* BaPbAl₄O₈ (Pmn2₁, No. 31): G0W0 with spin-orbit coupling calculated band gap 6.3 eV
* GdScAu₂Ge₂ (P3m1, No. 156): r2SCAN calculated band gap 0.0 eV
* tetragonal SRO (I4/mcm, No. 140): HSE06 calculated band gap 0.0 eV [lab value: SrRuO3 (Pnma): band gap 0 eV (a metal, no gap)]
* UMnAsN (P4/nmm, No. 129): r2SCAN calculated band gap 0.0 eV
* Ag4Cu, (0001) film, about 11 Å thick ({111} on the underlying cubic axes), with Au for the outermost Ag: HISS calculated band gap 0.0 eV
* Rb₂LiAlP₂ (Ibam, No. 72): r2SCAN+rVV10 calculated band gap 2.3 eV
* CaZnSbF (P4/nmm, No. 129): HSE06 calculated band gap 0.9 eV
* Ca₂AgAu (Pmc2₁, No. 26): r2SCAN calculated band gap 0.0 eV
* Zn₂AsBr (I4̄2d, No. 122): HSEsol calculated band gap 2.0 eV
* matlockite-type SrClF (P4/nmm): vdW-DF2 calculated band gap 5.8 eV
* RbPmTe₄ (P4/nbm, No. 125): HSE06 (remark: 4f levels left out) calculated band gap 0.8 eV
* AgInSnTe₃Se (P1, No. 1): PBEsol+D3(BJ) calculated band gap 0.6 eV
* RbGaSe₂ (C2/c, No. 15): HSE06 calculated band gap 2.9 eV
* indium vanadate (C2/c, No. 15): r2SCAN calculated band gap 3.2 eV
* CaYLiS₃ (C2/m, No. 12): DSH calculated band gap 3.1 eV
* KYGeSe₃ (P2₁/m, No. 11): HSE06 calculated band gap 1.5 eV
* HfTiMoAg (P4mm, No. 99): HSE06 calculated band gap 0.0 eV
* tetraarsenic triselenide (R3̄m, No. 166), 3 GPa: HSE06+D3(BJ) calculated band gap 0.0 eV
* KH2I (P21/m): DSH calculated band gap 7.6 eV
* Mn₁₁Fe(PO₄)₁₂ (Pm, No. 6): HSE06 calculated band gap 2.9 eV
* GaGe3C3N (Pm): HSE06 calculated band gap 2.9 eV
* cubic strontium fluoride (Fm3̄m, No. 225): LDA calculated band gap 7.0 eV
* Sr₂ZnSbAs (P2₁/m, No. 11): HSE06 calculated band gap 0.9 eV
* Cs₃Au₂Br (Immm, No. 71): HSE06 calculated band gap 3.1 eV